Nb4CN3 in Pmm2 was studied in hybrid DFT (HSE06), where its computed bandgap energy equals 0.0 eV.
Sr4V2O4(Se2O5)(SeO3)4 in Fdd2 was studied in r2SCAN+D3, where its computed bandgap energy equals 3.0 eV. In the lab, it shows a band gap of 2.66 eV (powder, UV-vis diffuse reflectance).
Within DFT (r2SCAN), Sr3La2As4 in C2/m is found to have a computed bandgap energy of 0.1 eV.
CuAuBe4 in F-43m was studied in DFT (r2SCAN), where its unscreened Drude plasma frequency ħω_p equals 5.34 eV, its position of the lowest plasmon resonance equals 18.94 eV, its negative of the ratio of the real to the imaginary part of the permittivity at 633 nm equals 0.07, its solar absorptivity of the opaque material equals 45 %, its daylight transmission at 10 nm thickness equals 35 % and its average imaginary part of the interband relative permittivity (800–2500 nm) equals 23.
SrZn5 in P6/mmm was studied in DFT (r2SCAN), where its cell parameter a equals 5.477 Å, its c equals 4.199 Å, its ρ_calc equals 6.311 g/cm^3, its mean nearest-neighbor separation equals 2.717 Å and its average nearest-neighbor distance around Zn (CN = 6) equals 2.650 Å. As measured, it has a = 5.549, c = 4.283 Å (D2d).
Within hybrid DFT (HSE06), FrRb3Au4 in R-3m is found to have a computed bandgap energy of 0.5 eV.
WPtNi in P4/nmm was studied in DFT (PBEsol), where its formation energy per atom equals -0.1 eV atom⁻¹.
WTeSe in P-3m1 (at a temperature of 300 K) was studied in r2SCAN+rVV10, where its median phonon group velocity (heat-carrying modes, minimum-κ direction) equals 1.3 km s⁻¹ and its median lifetime of phonons carrying heat along the worst-conducting direction equals 200 ps.